formula & symmetry & case & method & remark & result & experiment \\
\hline
L12-ordered Ni$_3$Co & - & - & GGA-PBEsol & - & density of states within about 0.2 eV of the Fermi level 1.501 states/eV per atom; mean Fermi velocity 2.356 10⁵ m/s; spin polarisation near the Fermi level -79.63 %; largest spin moment on one atom 1.710 μB & Ni3Co (Fm-3m): ordered moment = 1.9 μB (for Co, neutron diffraction) \\
PNO$_2$F$_6$ & Cmmm & under an applied pressure of 1.5 GPa & PBEsol+D3 & doubtful: it relaxed to a cell whose proportions differ from the given one's by over 8% & volume 10.5 Å³/atom & - \\
LaWO$_4$F & C2/m & - & r²SCAN & - & elastic constant (C46) -0.2 GPa & - \\
tetragonal PbTiO3 & P4mm & holes & r2SCAN + SOC & - & Seebeck coefficient at 900 K (doping 1e+18 per cm³) 636 μV/K; Seebeck coefficient at 900 K (doping 1e+19 per cm³) 438 μV/K; Seebeck coefficient at 900 K (doping 1e+20 per cm³) 245 μV/K; Seebeck coefficient at 900 K (doping 1e+21 per cm³) 94 μV/K & - \\
Fe$_2$CoGe & C2/m & - & r²SCAN & - & net magnetic moment 1.82 μB/atom & Fe2CoGe (F-43m): saturation moment per atom = 1.35 μB (polycrystal, 5 K, SQUID magnetometry at 5 T) \\
NaNb$_3$O$_6$F$_3$ & C2 & - & r²SCAN & - & formation energy -3.00 eV/atom & - \\
AgTiF$_6$ & P$\bar{1}$ & - & r²SCAN & - & shear modulus 14 GPa; Young's modulus 35 GPa & - \\
Fm-3m NaF(100) on I-4 ZnIn2Te4(100) & - & - & r2SCAN+rVV10 & - & work of separation 0.117 J/m²; shortest distance across 3.03 Å; interface dipole -0.382 eV & - \\